First-principles data

formula, symmetry, case, method, calculated smallest valence-to-conduction band gap at the same k-point [eV], expt.
Sr₃SiO, Imma, +0.5% isotropic strain within the (100) plane, AK13, 0.990, "unstrained Sr3SiO (Pnma): band gap = 0.84 eV (powder, diffuse reflectance)"
Sc₂Ge₂O₇, C2/m, at 9 GPa, DFT-HSE06, 6.681, -
scandium indium nitride (ScInN₂), I4₁/amd, -, DFT-HSE06, 2.791, -
strontium nitride (Sr₃N₂), C2/m, "ε_[100] = +3%, uniaxial", DFT-HSE06, 1.476, -
potassium gallium selenide (KGaSe₂), I4̄2d, with the lattice vectors of KInSe₂, MS2, 1.972, -
GaCdAsSe, R3m, -, DFT-HSE06, 1.012, -
TiSi₃C₄, Amm2, -, TASK, 2.261, -
aluminum tantalum oxide (AlTaO₄), C2/m, with the lattice vectors of GaTaO₄, DFT-HSE06, 6.060, -
cubic double perovskite NbAlSr₂O₆, -, -, PBE0, 5.244, -
GaAlO3, Cmcm, -, r2SCAN+SOC, 3.642, "GaAlO3 (alloy, R-3c): band gap = 6.45 eV (film, XPS energy-loss onset)"
potassium aluminum fluoride (K₃AlF₆), I4/m, -, GW (G₀W₀@HSE06), 11.26, -
Al₅C₃N, P6₃mc, -, DFT-HSE06, 2.450, -